| compound | space group | case | measured | functional | remark | result |
|---|---|---|---|---|---|---|
| CuCdVO4 | Cmcm | (111) surface, ending in half a plane of Cd over O | - | r2SCAN | - | out-of-plane displacement of outer cadmium atoms (positive away from the slab centre) -0.57 Å |
| Ba$_{3}$Sr$_{3}$Ca | P6$_{3}$/m, no. 176 | - | - | r2SCAN | - | elastic constant C$_{11}$ 22.2 GPa; elastic constant C$_{12}$ 9.8 GPa; elastic constant C$_{13}$ 2.5 GPa; elastic constant C$_{33}$ 24.5 GPa; elastic constant C$_{44}$ 6.7 GPa |
| La5Sc4Ge4 | I4/m | - | - | r2SCAN | - | ΔE$_{f}$ -0.71 eV/atom |
| TiFe$_{4}$Si$_{3}$ | P4/mmm, no. 123 | - | - | r2SCAN+SOC | The undoped crystal's own electrons and holes change the coefficient by 10 μV/K or more up to 10¹⁹ per cm³ at 300 K, up to 10²⁰ at 600 K and up to 10²⁰ at 900 K, and the second set's often at heavier doping and lower temperature too. Those values hang on the gap, and on giving electrons and holes the same relaxation time. HSE06 gives these bands a gap of 1.10 eV | σ$_{a}$/τ (undoped, 300 K) 0.46 ×10¹⁸ per Ω m s; σ$_{a}$/τ (undoped, 600 K) 5.8 ×10¹⁸ per Ω m s; σ$_{a}$/τ (undoped, 900 K) 17 ×10¹⁸ per Ω m s; intrinsic c-axis conductivity normalised by the relaxation time τ at 300 K 0.15 ×10¹⁸ per Ω m s; intrinsic c-axis conductivity normalised by the relaxation time τ at 600 K 1.5 ×10¹⁸ per Ω m s; intrinsic c-axis conductivity normalised by the relaxation time τ at 900 K 3.8 ×10¹⁸ per Ω m s |
| LaFeNiSi$_{2}$ | I$\bar{4}$m2, no. 119 | - | - | r2SCAN | - | minimum iron–silicon bond distance d$_{min}$ 2.34 Å; minimum nickel–silicon bond distance d$_{min}$ 2.34 Å; minimum lanthanum–silicon bond distance d$_{min}$ 3.20 Å |
| Zr$_{2}$Al | I4/mcm, no. 140 | lattice fixed to that of Zr$_{2}$Si | - | LDA (VWN) | - | density of states within about 0.2 eV of the Fermi energy 1.044 states/eV per atom |
| Sr2MgMoO6 | I4/m | F on O's site, site 8h at 0.22 0.29 0 | - | r2SCAN with HSE06 band edges | further charges may be stable | trap level E$_{t}$ − E$_{v}$ (+/0) 2.88 eV; donor ionization energy (+/0) 0.66 eV |
| HgSb$_{4}$S$_{8}$ | C2/c, no. 15 | after r2SCAN+rVV10 structural relaxation | band gap 1.68 eV (powder, diffuse reflectance absorption edge) | r2SCANh | - | calculated energy band gap 1.79 eV |
| NiMnN$_{2}$ | I$\bar{4}$2d, no. 122 | - | - | r2SCAN | - | G 46.5 GPa; modulus of elasticity in tension 128 GPa; Poisson's ratio (μ) 0.38; ρ 5.74 g/cm^3; bulk modulus B 178 GPa; universal anisotropy 0.51 |
| SrFeO2I | C2/m | - | - | r2SCAN+U | - | in-plane electron effective mass 15 m_0; DOS effective mass m$_{d}$* of the conduction band 10 m_0; effective density of states for electrons at T = 300 K 8e+20 per cm³; energy offset of the next same-spin conduction band 0.01 eV; hole effective mass m$_{h}$* 1.0 m_0; in-plane effective mass of holes 0.67 m_0 |
| β-Ga2O3 | C2/m | In on Ga's site next to S on O's site | - | HSE06 | In_Ga–S_O(+4) may not be converged; shallow levels aren't counted | highest charge state in which the defect is stable 4 e |
| GdSnGe | Cmcm, no. 63 | - | - | r2SCAN | - | ρλ figure of merit along the worst transport axis 42.5 ×10⁻¹⁶ Ω m² |
| tetragonal NdCo9Si2 | I41/amd, no. 141 | - | - | r2SCAN | - | g(E$_{F}$) 0.70 per eV per atom |
| TlInP2S7 | C2 | - | - | r2SCAN+rVV10 | - | DOS effective mass m$_{d}$* of the conduction band 1.2 m_0; effective density of states for electrons at T = 300 K 3.4e+19 per cm³; E$_{CB2}$ − E$_{CB1}$ 0.59 eV; hole effective mass m$_{h}$* 1.4 m_0; valence-band density-of-states effective mass 2.4 m_0; N$_{V}$ (300 K) 9.6e+19 per cm³ |
| La2Cu2O5 | Pnma | - | La2Cu2O5 (Pbam): volume 12.44 Å³/atom (10 K, diffraction) | r2SCAN+U | - | V/N 16.2 Å3/atom |
| CsCeBr$_{4}$ | Cmcm, no. 63 | - | - | r2SCAN+U | - | EFG V$_{zz}$ (Cs) 4.68 ×10²¹ V/m²; Cs-site field-gradient asymmetry parameter 0.76; magnitude of the Cs quadrupole coupling constant 0.388 MHz; position of the highest-frequency peak in the cesium NQR spectrum 0.078 MHz |
| La$_{2}$N | R$\bar{3}$m, no. 166 | - | - | r2SCAN+rVV10 | - | ΔE$_{f}$ -1.05 eV/atom |
| CaZn2Ti2O7 | Imm2 | at 600 K | - | r2SCAN | - | size of cubic forces relative to harmonic forces in per cent for classical thermal motion 23; 100 × τ$_{4ph}$⁻¹/τ$_{total}$⁻¹ for heat-carrying modes 12; percentage contribution of tunneling to thermal conductivity 25 |
| HfO$_{2}$ | Pca2$_{1}$, no. 29 | nickel at the hafnium position | - | r2SCAN with HSE06 band edges | further charges may be stable | zero-phonon energy for electron capture at a centre of charge -1 4.26 eV; lattice relaxation energy for electron capture by the -1 charge state 1.07 eV; average phonon energy for electron capture in charge state -1 66 meV; Huang–Rhys factor S (lower bound, electron capture, q = -1) 16.2; classical electron capture barrier for charge state -1 2.39 eV; emission maximum assuming radiative electron capture by a center of charge -1 3.20 eV |
| MgHg$_{3}$S$_{2}$Se$_{2}$ | Fmm2, no. 42 | lattice fixed to that of MgCd$_{3}$S$_{2}$Se$_{2}$ | - | HSE06 | - | average nearest-neighbor distance 2.523 Å; mean distance between the mercury site and the 4 closest atoms 2.609 Å |
| CsGaSbH | P3m1 | - | - | PBE0-1/3 | - | V/N 28.3 Å3/atom |
| cubic InAs(110)/post-perovskite CaPtO$_{3}$(110) interface | - | - | - | r2SCAN+rVV10 with HSE06 band edges | - | valence band offset E$_{v}$(InAs) − E$_{v}$(CaPtO$_{3}$) -0.06 eV; conduction band offset E$_{c}$(InAs) − E$_{c}$(CaPtO$_{3}$) -2.88 eV |
| Ag$_{2}$ScInS$_{4}$ | I$\bar{4}$, no. 82 | - | - | r2SCAN | - | Frohlich constant for electrons 0.734; electron polaron binding energy 26 meV; conduction-band polaron mass 0.45 m_0; hole Fröhlich coupling constant 1.74; polaron binding energy E$_{p}$ (holes) 62 meV; h⁺ polaron eff. mass 3.1 m_0 |
| MgNi$_{3}$O$_{7}$ | R$\bar{3}$, no. 148 | - | - | HSE06 | - | calculated energy band gap 2.86 eV |
| Sr2Au | Pnnm | - | - | PBEsol | - | wavenumber of the lowest-lying optical phonon at the Brillouin zone centre (negative if imaginary) 39.33 cm⁻¹ |
| Sr$_{3}$SnSe$_{4}$ | P4/mmm, no. 123 | - | - | HSE06+SOC | - | undoped electrical conductivity over relaxation time at 600 K 0.00094 ×10¹⁸ per Ω m s; undoped electrical conductivity over relaxation time at 900 K 0.032 ×10¹⁸ per Ω m s |
| C$_{11}$H$_{12}$O$_{5}$S | P$\bar{1}$, no. 2 | - | - | r2SCAN+rVV10 | - | ΔE$_{f}$ -0.38 eV/atom |
| Co$_{2}$NiRh$_{3}$ | Cmmm, no. 65 | - | - | r2SCAN | - | EFG V$_{zz}$ (Ni) -0.58 ×10²¹ V/m²; Ni-site field-gradient asymmetry parameter 0.30; magnitude of the Ni quadrupole coupling constant 2.27 MHz; position of the highest-frequency peak in the nickel NQR spectrum 1.15 MHz |
| perovskite YGaO3 | Pnma | interstitial Br | - | the study of a defect (r2SCAN, against HSE06's band edges) | - | defect formation energy at mid-gap under the most favorable growth conditions 8.97 eV; interstitial E$_{f}$ at E$_{F}$ = E$_{g}$/2 (elemental chemical potential) 7.89 eV |
| P$_{2}$S$_{7}$ | P$\bar{1}$, no. 2 | - | - | r2SCAN+rVV10 | - | elastic constant C$_{24}$ 1.2 GPa; elastic constant C$_{25}$ 0.6 GPa; elastic constant C$_{26}$ -0.6 GPa; elastic constant C$_{34}$ -1.9 GPa; elastic constant C$_{35}$ -9.1 GPa; elastic constant C$_{36}$ 2.3 GPa |
| Na$_{2}$MgSe$_{2}$ | Ibam, no. 72 | - | - | HSE06 | - | calculated energy band gap 3.15 eV |
| Sc$_{3}$MgPt$_{4}$ | P4/mmm, no. 123 | - | - | r2SCAN | - | L* value 80; CIELAB a* 4; CIE b* 32; C* value in CIELAB color space 32 |